r2SCAN predicts that CaAg3Zn2 intermetallic (space group P63/mmc) has an energy above hull of 50 meV/atom, a cohesive energy of 2.44 eV/atom, a states at Fermi level of 0.32 per eV per atom, an unenhanced Sommerfeld coefficient of 4.50 mJ/(mol K²) and a density of 7.16 g/cm³. r²SCAN+rVV10 gives Ba2AuTe2F2 (space group P-4m2) an energy above hull of 57 meV/atom, a cohesive energy of 4.54 eV/atom, a states at Fermi level of 0.42 per eV per atom, an unenhanced Sommerfeld coefficient of 7.00 mJ/(mol K²), a density of 6.95 g/cm³ and a formation energy with spin-orbit coupling of -2.401 eV/atom. PBEsol+DMFT predicts that V6AsP (space group Pm-3) has an electronic heat capacity coefficient γ of 10.968 mJ/(mol K²). r2SCAN predicts that Sc2Pt2Ge3 (space group Cmcm) has an energy above hull of 159 meV/atom, a cohesive energy of 5.26 eV/atom, a states at Fermi level of 0.33 per eV per atom, an unenhanced Sommerfeld coefficient of 5.39 mJ/(mol K²), a density of 9.39 g/cm³ and a formation energy with spin-orbit coupling of -0.812 eV/atom. r2SCAN gives La2Mn2O3Se2 (space group I4/mmm) a vibrational entropy (50 K) of 31.5 J/(mol K), a vibrational entropy (100 K) of 97.2 J/(mol K), a vibrational entropy (200 K) of 204.3 J/(mol K), a vibrational entropy (298 K) of 280.8 J/(mol K), a vibrational entropy (600 K) of 429.3 J/(mol K) and a vibrational entropy (1000 K) of 541.8 J/(mol K). r2SCAN predicts that AgAu intermetallic (space group Pmma) has a lowest optical phonon at the zone centre (negative if imaginary) of 51.51 cm⁻¹, a mean linear thermal expansion coefficient at 300 K of 18.12 10⁻⁶/K, a mean Grüneisen parameter at 300 K of 2.934, a heat capacity at constant pressure at 300 K of 51.64 J/(mol K) and an entropy at 298.15 K of 92.42 J/(mol K). In the lab, Au0.5Ag0.5 (alloy, Fm-3m) shows a linear thermal expansion coefficient of 16.4 10⁻⁶/K (273 to 373 K, weighing in water at several temperatures). PBEsol+DMFT predicts that RuIn2 (space group P4/mmm) has an electronic heat capacity coefficient γ of 3.492 mJ/(mol K²). PBEsol+DMFT gives the lanthanum nickel iodide La2Ni2I (space group P-6m2) an electronic heat capacity coefficient γ of 11.385 mJ/(mol K²). r2SCAN predicts that Mo5Sb4 (space group I4/m) has an energy above hull of 55 meV/atom, a cohesive energy of 4.20 eV/atom, a states at Fermi level of 0.56 per eV per atom, an unenhanced Sommerfeld coefficient of 11.97 mJ/(mol K²), a density of 9.01 g/cm³ and a formation energy with spin-orbit coupling of 0.058 eV/atom. r2SCAN gives chlorargyrite (silver chloride) (AgCl) an isochoric heat capacity (50 K) of 28.0 J/(mol K), an isochoric heat capacity (100 K) of 41.2 J/(mol K), an isochoric heat capacity (200 K) of 47.4 J/(mol K), an isochoric heat capacity (298 K) of 48.8 J/(mol K), an isochoric heat capacity (600 K) of 49.6 J/(mol K) and an isochoric heat capacity (1000 K) of 49.8 J/(mol K). When it is measured, the heat capacity is 50.79 J/(mol K) (298 K). r2SCAN predicts that Zr2Ni4ZnAl intermetallic (space group P-3m1) has an energy above hull of 4 meV/atom, a cohesive energy of 4.91 eV/atom, a states at Fermi level of 0.71 per eV per atom, an unenhanced Sommerfeld coefficient of 13.28 mJ/(mol K²) and a density of 7.36 g/cm³. r2SCAN gives LaPd2Al3 intermetallic (space group P6/mmm) an isochoric heat capacity (50 K) of 44.4 J/(mol K), an isochoric heat capacity (100 K) of 92.4 J/(mol K), an isochoric heat capacity (200 K) of 129.0 J/(mol K), an isochoric heat capacity (298 K) of 139.2 J/(mol K), an isochoric heat capacity (600 K) of 147.0 J/(mol K) and an isochoric heat capacity (1000 K) of 148.8 J/(mol K).